- SnK<sub>2</sub>Se<sub>3</sub> in No. 12: r2SCAN net moment 0.00 μB per atom
- CuPtWTi in No. 99: PET-OMAD-S (machine-learned potential) lowest optical phonon at the zone centre (negative if imaginary) 143.1 cm⁻¹
- IrO<sub>2</sub> in No. 136, (100) plane strained biaxially by -1.5%: PBEsol lattice constant c 3.106 Å, density 11.91 g/cm³, mean distance to the nearest neighbour 1.951 Å, shortest distance from Ir to its first shell of neighbours 1.951 Å, longest distance from Ir to its first shell of neighbours 1.977 Å, strain normal to the (100) plane 2.232 % [experiment: unstrained IrO2 (rutile, P42/mnm): a = 4.49, c = 3.14 Å; unstrained IrO2 (tetragonal, P42/mnm): density = 11.66 g/cm³]
- NiSiS in Pca21: r²SCAN+rVV10 density 4.75 g/cm³, energy above competing phases 152 meV/atom, cohesive energy 4.76 eV/atom
- Lu2NBr2 in P-3m1: rev-vdW-DF2 net moment 0.00 μB per atom
- cotunnite-type PbBr<sub>2</sub> in No. 62: the Bethe-Salpeter equation (on r²SCAN's bands) binding energy of the lowest singlet exciton by the Bethe-Salpeter equation 0.286 eV, height of the first bright exciton above the lowest singlet 0.000 meV, total oscillator strength of the first bright exciton 2.30 per nm³, height of the lowest singlet exciton above the lowest triplet 90.3 meV
- Zn<sub>2</sub>AuRh in No. 123: PBEsol resistivity at 300 K of a square wire 8 nm wide 23.4 μΩ cm
- Ca5P3H in P63/mcm: HSE06 theoretical least direct gap 1.41 eV
- Ag<sub>6</sub>Lu<sub>7</sub>F<sub>27</sub> in No. 174: HSE06 theoretical least direct gap 4.59 eV, density 7.75 g/cm³, energy above competing phases 20 meV/atom
- scheelite-type NaIO<sub>4</sub>: diffusion Monte Carlo on cohesion (with LDA's fixed nodes) cohesive energy by diffusion Monte Carlo 2.88 eV per atom
- VMoN<sub>2</sub> in No. 187: r2SCAN volume 9.3 Å³ per atom
- In<sub>3</sub>CaP<sub>3</sub> in No. 156, temperature: 300, carriers: holes, doping: 19: r2SCAN mobility of holes at 300 K by AMSET along the second-best axis 65 cm²/(V s), share of polar phonons in the pure crystal's scattering of holes at 300 K 94 %, rate at which polar phonons scatter holes in the pure crystal at 300 K 23.7 per ps, mobility with 10¹⁹ holes per cm³ at 300 K by AMSET 211 cm²/(V s), conductivity with 10¹⁹ holes per cm³ at 300 K by AMSET 338 S/cm, holes' deformation potential 3.0 eV
- Sn<sub>2</sub>PtOsTa<sub>2</sub> in No. 122: r²SCAN+rVV10 density 13.71 g/cm³, energy above competing phases -21 meV/atom, cohesive energy 6.82 eV/atom
- HfZrSe3Te in Pm, Nb substituting for Zr, 1 in 4: r²SCAN+D3(BJ) lattice constant a 6.405 Å, lattice constant b 3.777 Å, lattice constant c 6.534 Å, mean distance from the doped site to its 6 nearest neighbours 2.654 Å, change in volume per atom -2.250 %
- CrSCl in No. 31: r²SCAN+rVV10 volume 18.9 Å³ per atom
- Cu<sub>3</sub>Pt in No. 221: r2SCAN volume 12.5 Å³ per atom
- crystal of CuScO<sub>2</sub> grown at anion share 0.8, copper share 1 and a temperature of 1100 °C, with magnesium doping of 10^19.97 per cm³: HSE06 defect energies in mass-action equilibrium log10 of the holes per cm³ 19.15, log10 of the compensating charge per cm³ 17.93, log10 of the solubility per cm³ 20.21, supersaturation -0.113 eV
- α-ZrNCl in Pmmn: rev-vdW-DF2 density 3.93 g/cm³, energy above competing phases 56 meV/atom
- PbHgP2Se6 in Pc: r2SCAN net moment 0.00 μB per atom
- Rh<sub>2</sub>CaP<sub>4</sub> in No. 139: a learned potential, which relaxed it where DFT didn't volume, as a learned potential alone relaxes it 17.77 Å³ per atom, formation energy, as a learned potential alone relaxes it -0.689 eV per atom, energy above rivals, as a learned potential alone relaxes it 188 meV per atom
- AlAuHf in No. 62: r2SCAN theoretical band gap 0.00 eV
- InAlSb2 in P3m1: PBEsol elastic Debye temperature 228.7 K
- LiNa<sub>7</sub>S<sub>4</sub> in No. 215: LDA mean electron mass 0.29 electron masses
- beta-Sn in I41/amd, at 2 GPa: PBEsol lattice constant a 5.764 Å, lattice constant c 3.130 Å, density 7.582 g/cm³, mean distance to the nearest neighbour 2.986 Å, shortest distance from Sn to its first shell of neighbours 2.986 Å, longest distance from Sn to its first shell of neighbours 3.130 Å [experiment: Sn (white tin (tetragonal), I41/amd) at ambient pressure: density = 7.31 g/cm³; Sn (white tin, tetragonal, I41/amd) at ambient pressure: a = 5.831, c = 3.182 Å]
- Cu2O in Pn-3m, at 16 GPa: r2SCAN hole mass (harmonic mean over directions) 0.294 m_e [experiment: Cu2O (Pn-3m) at ambient pressure: hole mass = 0.7 m_e]
- Zr<sub>3</sub>CN<sub>2</sub> in No. 164: PET-MAD-S 1.6 (machine-learned potential) energy of formation -1.72 eV per atom
- GaCuTe<sub>2</sub> in No. 21: r2SCAN net moment 0.00 μB per atom
- Al<sub>7</sub>AsSb<sub>6</sub> in No. 160, neutral Vac<sub>Al</sub> center (site 3 of 7), 42-atom supercell, referenced to the pure elements: LDA (remark: doubtful: it includes the strain energy of another functional's geometry) defect formation energy 3.15 eV
- VNbC in No. 156: r2SCAN density of states within about 0.2 eV of the Fermi level 0.407 states/eV per atom, mean Fermi velocity 2.622 10⁵ m/s, shear modulus (Hill average) 100.7 GPa, Young's modulus (Hill average) 263.8 GPa, elastic constant C11 428.3 GPa, elastic constant C12 148.0 GPa
- SbClF<sub>2</sub> in No. 11: HSE06 theoretical band gap 4.98 eV
- fluorite CdF<sub>2</sub> in No. 225: MS2 theoretical smallest direct gap 3.776 eV [experiment: smallest direct gap = 8.4 eV]
- NbSeS<sub>2</sub> in No. 2: HSE06 theoretical band gap 0.57 eV